Simulation summary

| compound | symmetry | case | theory | remark | result | experiment |
|---|---|---|---|---|---|---|
| monoclinic Tl3Cr2NpSe6 | No. 12 | - | r²SCAN+rVV10 | - | DOS(EF) (with SOC) 0.35 per eV per atom | - |
| orthorhombic Sc6Ru5Pt | No. 65 | - | DFT (r2SCAN) | - | λ at the reflectance dip 450 nm; reflectivity at the dip 38 % | - |
| beta-AuSe | C2/m | - | r²SCAN+rVV10 | - | volume 23.4 Å³/atom | volume 23.02 Å³/atom (diffraction) |
| monoclinic ZnVTeO6 | No. 15 | - | DFT (r2SCAN) | - | opposite-spin valence band edge below the VBM 1.51 eV; width of the fully spin-polarized energy window above the CBM 0.38 eV | - |
| orthorhombic Y4Ti2Nb2O15 | No. 44 | - | DFT (r2SCAN) | - | energy separation between the two highest valence bands 0.05 eV | - |
| CuZn(110) bonded to CdF2(111) | - | - | r²SCAN+rVV10 | this method failed a lab check: a work of adhesion's change between two substrates | work of separation 0.72 J/m²; interfacial work of adhesion (bounded above by 2γ of the metal) 0.72 J/m²; wetting angle θ 124 degrees | - |
| In7GaTe3Se5 | P3m1 | at 1.5 GPa | HSE06+D3 | - | calculated band-gap energy 0.71 eV | - |
| rhombohedral Tl3Bi3NpSe8 | No. 166 | - | r²SCAN+rVV10 | - | cohesive energy Ec 3.45 eV atom⁻¹; mass density 7.53 g/cm3 | - |
| Rb6Te5Se | P31m | - | vdW-DF2 | - | volume 49.4 Å³/atom | - |
| L10 platinum manganese | - | - | r²SCAN, for the best-conducting or the mean polarisation | - | photon energy at which the interband ε2 reaches 1 for the best-conducting or the mean polarization 0.43 eV | - |
| tetragonal La5AlTe4 | No. 87 | - | r²SCAN+rVV10 | - | 11 component of the elastic stiffness tensor in Voigt notation 122 GPa; 12 component of the elastic stiffness tensor in Voigt notation 30.2 GPa; 13 component of the elastic stiffness tensor in Voigt notation 12.8 GPa; 33 component of the elastic stiffness tensor in Voigt notation 145 GPa; 44 component of the elastic stiffness tensor in Voigt notation 16.1 GPa; 66 component of the elastic stiffness tensor in Voigt notation 32.3 GPa | - |
| rhombohedral AcAl3(BO3)4 | No. 155 | - | r²SCAN shifted to the HSE06 gap | - | lowest photon energy with direct absorption coefficient α_dir ≥ 1 μm⁻¹ 7.84 eV; calculated absorption onset relative to the band gap 0.61 eV; lowest photon energy with direct absorption coefficient α_dir ≥ 10 μm⁻¹ 8.57 eV; direct absorption coefficient at 589 nm 0.00 per μm; theoretical maximum power conversion efficiency of a 0.5 μm thick solar cell from direct absorption 0.0 % | - |
| monoclinic bismuth orthoborate | No. 9 | - | hybrid DFT (HSE06) | - | ΔEf -1.86 eV atom⁻¹ | - |
| orthorhombic Rb2HgS2 | No. 57 | - | DFT (r2SCAN) | - | 1D RMS atomic displacement (S, 0 K) 6.4 pm; 1D RMS atomic displacement (S, 300 K) 16.2 pm; 1D RMS atomic displacement (Rb, 0 K) 5.7 pm; 1D RMS atomic displacement (Rb, 300 K) 17.1 pm; 1D RMS atomic displacement (Hg, 0 K) 4.5 pm; 1D RMS atomic displacement (Hg, 300 K) 16.4 pm | - |
| monoclinic Ba3Ag4In4 | No. 12 | - | DFT (r2SCAN) | - | λ at the reflectance dip 430 nm; reflectivity at the dip 37 % | - |
| Hf3Rh2PdAl3 | P-62m | -3% biaxial strain in the (0001) plane, other dimensions held | DFT (r2SCAN) | - | N(E) within ~0.2 eV of EF 0.393 states/eV per atom; mean in-plane stress (negative in compression) -12.43 GPa | - |
| RbCaTiBr6 | C2/c | - | r²SCAN+U+rVV10 | - | volume 35.5 Å³/atom | - |
| monoclinic Ba2AlH7 | No. 15 | valence-band holes | r²SCAN + SOC | - | S at carrier concentration 1e+18 cm⁻³ and T = 300 K 647 μV/K; S at carrier concentration 1e+19 cm⁻³ and T = 300 K 450 μV/K; S at carrier concentration 1e+20 cm⁻³ and T = 300 K 260 μV/K; S at carrier concentration 1e+21 cm⁻³ and T = 300 K 102 μV/K | - |
| GaHf2O4 | P1 | - | DFT (r2SCAN) | - | volume 12.7 Å³/atom | - |
| rhombohedral RbBiS2 | No. 160 | - | r²SCAN+rVV10 | - | E above hull 16 meV per atom; cohesive energy Ec 3.30 eV atom⁻¹; mass density 5.24 g/cm3; energy of formation including the spin-orbit interaction -0.830 eV atom⁻¹ | - |
| monoclinic titanium trifluoride | No. 15 | - | r²SCAN+U shifted to the HSE06 gap | - | long-wavelength index of refraction 1.56; ε∞ 2.44; refractive index n (λ = 589 nm) 1.61; birefringence Δn at long wavelengths 0.027; birefringence at 589 nm 0.039; lowest photon energy with direct absorption coefficient α_dir ≥ 1 μm⁻¹ 3.02 eV | - |
| rhombohedral BaNi2Ge | No. 166 | - | DFT (r2SCAN) | - | Ba 5d partial density of states at the Fermi level per eV per Ba atom 0.52; Ni 3d partial density of states at the Fermi level per eV per Ni atom 0.74; Ge 4s partial density of states at the Fermi level per eV per Ge atom 0.024; Ge 4p partial density of states at the Fermi level per eV per Ge atom 0.49 | - |
| monoclinic BaMnSe3 | No. 15 | - | r²SCAN+rVV10 | has imaginary modes; without LO-TO splitting | highest optical phonon frequency at Γ 274 cm^-1 | - |
| trigonal TlGaSTe | No. 156 | - | SG4 | doubtful: it includes the strain energy of another functional's geometry | ΔEf -0.15 eV atom⁻¹ | - |
| cubic Pd6In2H | No. 225 | - | DFT (r2SCAN) | - | imaginary part of the interband dielectric function at 0.5 eV 19; imaginary part of the interband dielectric function at 0.75 eV 14; imaginary part of the interband dielectric function at 1 eV 27; imaginary part of the interband dielectric function at 1.25 eV 29; imaginary part of the interband dielectric function at 1.5 eV 40; imaginary part of the interband dielectric function at 2 eV 28 | - |
| rhombohedral titanium disulfide | No. 166 | - | r²SCAN+rVV10 | - | average electron effective mass 0.62 m_e | TiS2 (C6 (CdI2 type), P-3m1): electron mass 1.5 m_e (9e+20 carriers per cm³, 298 K, n-type, slightly Ti-rich) |
| tetragonal Be7C2N2 | No. 115 | - | DFT (r2SCAN) | - | incompressibility 210 GPa | - |
| tetragonal Ca3ZnO4 | No. 139 | - | MACE-MPA-0 (machine-learned potential) | - | incompressibility 109 GPa | - |
| Ti3O5 | P2/c | - | r²SCAN+U | - | Curie-Weiss temperature θCW -95 K | - |
| monoclinic NpGeI6 | No. 12 | - | hybrid DFT (HSE06) | - | calculated band-gap energy 1.42 eV | - |
| monoclinic Cu6Zn2Si | No. 12 | - | DFT (r2SCAN) | - | electronic DOS at the Fermi energy 0.25 per eV per atom | - |
| rhombohedral Bi3InO6 | No. 148 | valence-band holes | HSE06 + SOC | - | S at carrier concentration 1e+18 cm⁻³ and T = 300 K 726 μV/K; S at carrier concentration 1e+19 cm⁻³ and T = 300 K 528 μV/K; S at carrier concentration 1e+20 cm⁻³ and T = 300 K 330 μV/K; S at carrier concentration 1e+21 cm⁻³ and T = 300 K 133 μV/K | - |